Na8HfO6 in R-3; PBE; heat of formation: -1.72 eV/atom
orthorhombic BiSI in Pnma; HSE06+D3; theoretical smallest direct gap: 2.45 eV; ρ_calc: 7.11 g/cm^3 [observed: smallest direct gap 1.63 eV (room-temperature photoluminescence peak), density 6.87 g/cm³ (298 K, X-ray)]